First-principles data

| formula | symmetry | system | theory | remark | result | measured |
|---|---|---|---|---|---|---|
| rhombohedral RbBiBe2F8 | R32, rhombohedral | - | r²SCAN | - | m_e* in the ab plane 2.7 m₀ | - |
| orthorhombic CuInS2 | Pnma, orthorhombic | - | r²SCAN | - | mean atoms-in-molecules (AIM) charge on Cu 0.50 e; mean atoms-in-molecules (AIM) charge on In 1.42 e; mean atoms-in-molecules (AIM) charge on S -0.96 e | - |
| cubic YbB12 | Fm-3m, cubic | - | LDA | - | mean atomic volume 7.7 Å³/atom | volume = 7.98 Å³/atom (140 K, diffraction) |
| V3CoRh2 | Cmmm | - | r²SCAN | - | C11 263 GPa; C12 178 GPa; C13 174 GPa; C22 258 GPa; C23 177 GPa; C33 342 GPa | - |
| monoclinic Mg4SnBi | C2/c, monoclinic | - | r²SCAN | - | real dielectric function ε_1(633 nm) 17; Im(ε) at 633 nm 25 | - |
| Al25.5Ta6.9Si4O63.6 glass | - | - | a learned potential | - | mass per unit volume 4.034 g/cc; number density 79.122 atoms/nm³; average cation coordination 4.619 | - |
| orthorhombic BaAu5Ga2 | Pnma, orthorhombic | - | r²SCAN | - | calculated electronic band gap 0.00 eV | - |
| orthorhombic Ta2Ni5 | Ibam, orthorhombic | - | r²SCAN | - | unscreened free-electron (Drude) plasma energy 2.65 eV; lowest of the three principal unscreened plasma energies 2.24 eV; first (lowest) plasmon energy 17.16 eV; solar absorptance α_s (opaque) 39 %; light transmittance τ_v of a 10 nm layer 14 %; energy width ΔE of the hyperbolic window 0.00 eV | - |
| orthorhombic La6Ni4N6Sb3P | Amm2, orthorhombic | - | PET-OMat-S (machine-learned potential) | - | ΔE_f -0.94 eV per atom | - |
| Cu2ZnSi0.125Ge0.875S4 | Pmn2_1, orthorhombic | random solid solution | r²SCAN | - | mean atomic volume 18.5 Å³/atom | - |
| hexagonal Y3ZrBi5 | P6_3/mcm, hexagonal | - | r²SCAN+rVV10 | - | electronic density of states at the Fermi level N(E_F) 0.38 per eV per atom | - |
| Cu2MoO5 | C2/m | - | HSE06 | - | calculated smallest direct gap 3.26 eV; theoretical density 4.57 g/cc; formation energy with respect to competing phases 24 meV per atom | - |
| Co4Pt3Ni | Immm | (010) surface, 3.7 Å film | HSE06 | doubtful | workfunction 4.81 eV | - |
| GeSbSe glass (atomic ratio Ge:Sb:Se = 6:45:49) | - | - | r²SCAN+rVV10 | a learned potential made the glass; this method failed its lab check; its conductivities tend to be low | harmonic (Allen-Feldman) thermal conductivity at 100 K 0.145 W/mK; harmonic (Allen-Feldman) thermal conductivity at 150 K 0.153 W/mK; harmonic (Allen-Feldman) thermal conductivity at 200 K 0.156 W/mK; harmonic (Allen-Feldman) thermal conductivity at 250 K 0.158 W/mK; harmonic (Allen-Feldman) thermal conductivity at 400 K 0.159 W/mK; harmonic (Allen-Feldman) thermal conductivity at 500 K 0.160 W/mK | - |
| wurtzite GaN | P6_3mc, hexagonal | carbon substituting for nitrogen next to boron substituting for gallium (C_N–B_Ga) | HSE06 | - | total magnetic moment in charge state 0 1 μ_B | - |
| rock-salt HfC | Fm-3m | - | B3LYP | - | ΔE_f -0.99 eV per atom | formation enthalpy = -208 kJ/mol (NaCl-type) |
| cubic AlN | I-43d, cubic | - | r²SCAN | - | highest piezoelectric coupling k² for thickness-longitudinal vibration 1.8 %; highest longitudinal piezoelectric charge constant 2.6 pC/N; piezoelectric coefficient e_33 along the direction of its maximum 0.90 C m⁻²; maximum effective transverse piezoelectric coefficient e31,f 0.78 C m⁻²; maximum longitudinal piezoelectric voltage coefficient 24.8 mV m/N; maximum piezoelectric energy-harvesting FOM (e31,f)²/(ε_0ε_r) 5.9 GPa | - |
| rhombohedral CsAuF6(11-20) slab | R-3, rhombohedral | 4.0 Å slab | optB88-vdW | - | surface ionization potential 8.71 eV | - |
| triclinic Zn3Mn2Ta4O16 | P1, triclinic | - | r²SCAN+U | - | Weiss temperature θ_W -35 K | - |
| tetragonal BeCdSi2As4 | I-4, tetragonal | - | r²SCAN | - | rms displacement of As along c at 298 K 0.084 angstrom; 298 K rms displacement ⟨u_⊥c²⟩^(1/2) of arsenic atoms 0.084 angstrom | - |
| triclinic C18H20N4NiO6 | P-1, triclinic | - | r²SCAN+rVV10 | - | magnetic moment per atom 0.04 μ_B/atom | - |
| Zr2Te | Cmcm | +1.5% biaxial strain in the (010) plane | PBEsol | - | mean density of states in a window of roughly ±0.2 eV centred on E_F 0.745 states/eV per atom; E(ε) − E(0) 5.329 meV per atom; average in-plane normal stress (+ tensile, − compressive) 2.593 GPa | - |
| Bi2O2Se(112) on top of BP(111)A, coincidence cell 2 | - | - | r²SCAN+rVV10 | - | separation work 1.42 J m⁻²; shortest distance across the interface 1.53 angstrom; dipole potential step across the interface -1.72 eV | - |
| orthorhombic CrCoRh | Cmcm, orthorhombic | - | r²SCAN | - | product of resistivity and electron mean free path along the least favourable axis 22.5 ×10⁻¹⁶ Ω m² | - |
| yavapaiite-type BaGe(PO4)2 | C2/m | interstitial O, in the growth that favours it most | r²SCAN with HSE06 band edges | further charges may be stable | formation energy for E_F in the middle of the band gap 3.19 eV | - |
| orthorhombic V3MoB4 | Pmm2, orthorhombic | - | r²SCAN | - | volume-specific absorption cross-section σ_abs/V of a small sphere in H₂O (400–700 nm) 13 μm²/μm³; volume-specific absorption cross-section σ_abs/V of a small sphere in H₂O (700–1350 nm) 4.5 μm²/μm³ | - |
| tetragonal TbRuAsO | P4/nmm, tetragonal | - | r²SCAN+SOC | The undoped crystal's own electrons and holes change the coefficient by 10 μV/K or more up to 10²¹ per cm³ at 300 K, up to 10²¹ at 600 K and up to 10²¹ at 900 K, and the second set's often at heavier doping and lower temperature too. Those values hang on the overlap, and on giving electrons and holes the same relaxation time. r2SCAN can close a real gap. In the DFT code and without spin-orbit coupling, HSE06 gives these bands no gap | S_a (undoped, 300 K) 6 μV K⁻¹; S_a (undoped, 600 K) 9 μV K⁻¹; S_a (undoped, 900 K) 10 μV K⁻¹; intrinsic c-axis thermopower at 300 K -15 μV K⁻¹; intrinsic c-axis thermopower at 600 K -30 μV K⁻¹; intrinsic c-axis thermopower at 900 K -38 μV K⁻¹ | - |
| orthorhombic Ba2TmInSe5 | Cmc2_1, orthorhombic | - | r²SCAN+rVV10 and r²SCAN | signs depend on the cell's orientation | piezoelectric matrix element d15 (strain-charge form) 1.2 pC/N; piezoelectric matrix element d24 (strain-charge form) 5.6 pC/N; piezoelectric matrix element d31 (strain-charge form) -1.1 pC/N; piezoelectric matrix element d32 (strain-charge form) 5.4 pC/N; piezoelectric matrix element d33 (strain-charge form) -0.5 pC/N | - |
| KBaAmWO6 | F-43m | - | r²SCAN shifted to the HSE06 gap | - | static refractive index n(0) 2.23; electronic contribution to the dielectric constant 4.96; 589 nm refractive index 2.59; E_onset (direct absorption, α = 1/μm) 2.23 eV; calculated optical absorption onset relative to E_g 0.08 eV; E_onset (direct absorption, α = 10/μm) 2.31 eV | - |
| rhombohedral Co3Ga3O8 | R-3m, rhombohedral | - | r²SCAN | - | ΔE_f -1.71 eV per atom | - |
| SnBS3 | P21/c | - | r²SCAN and r²SCAN+rVV10 | - | electronic contribution to the dielectric constant 7.18; ε_ion 11.5; index of refraction (n) 2.68; birefringence Δn 0.470; sub-gap reflectivity R 0.208; electronic polarizability volume 16.8 Å³ per formula unit | - |
| orthorhombic Zr3GeN | Cmcm, orthorhombic | - | r²SCAN with the coupling to phonons | - | γ (r2SCAN, with SOC correction if any) 7.19 mJ/(mol K²) | - |